crystal; space group; system; lab value; functional; remark; result
Be2 Ni3 Si2; #166; -; -; r²SCAN; -; resistivity ρ at 300 K 7.3 μΩ-cm
rock-salt CaSe; -; -; bulk modulus 51 GPa (equation of state); LDA; -; K_0 57 GPa
Li8N2Te; I41md; -; -; HSE06; -; computed E_g 3.41 eV
Cl8 Cu1 Mn3; #12; -; -; r²SCAN+U+rVV10; -; computed direct gap E_g^dir 0.46 eV
Fe11 Ni12 O32 Ti1; #160; -; -; r²SCAN+U; the magnetic order is undecided; "largest site-resolved magnetic moment 3.94 Bohr magnetons; spontaneous magnetization 0.12 T; Fermi-level spin polarization magnitude 100 %; energy change from FM to the most stable non-FM ordering -150 meV per magnetic atom"
NpF5; I4/m; -; -; r²SCAN; -; net magnetization 0.00 μB per atom
AgCuSn; -; (001) film, about 13 Å thick, with In for the outermost Sn; -; GGA-PBEsol; -; E_vac − E_F 4.37 eV
Al3 Hf2; #43; -; -; PBEsol, Reuss's bound at 300 K; -; B_R (300 K, PBEsol) 115.5 GPa
Sc1 Se2 Tl1; #166; -; -; GGA-PBEsol; -; computed E_g (direct) 0.905 eV
Ni3 Te2; #11; -; -; r²SCAN+rVV10; -; heat of formation -0.16 eV atom⁻¹
Bi1 Hf2 O8 Ta1; #1; -; -; HSE06; -; computed direct gap E_g^dir 4.20 eV
Cu1 K2 Nb1 S4; #70; -; -; r²SCAN+rVV10; -; "calculated density 2.94 g/cc; decomposition energy (negative if stable) -5 meV/atom; cohesion energy 4.36 eV atom⁻¹"
Ge5 Rh8 Sr5; #38; no spin; -; r²SCAN; -; "calculated density 7.83 g/cc; cohesion energy 4.59 eV atom⁻¹; electronic density of states at the Fermi level N(E_F) 0.55 per eV per atom"
Ba1 La2 S4; #122; -; -; r²SCAN+rVV10; -; net magnetization 0.00 μB per atom
Ba1 O8 Sr2 V2; #166; -; -; PBE+U; -; net magnetization 0.00 μB per atom
Na1 Ni1 Sn3; #221; -; -; r²SCAN; -; average volume per atom 25.2 Å^3/atom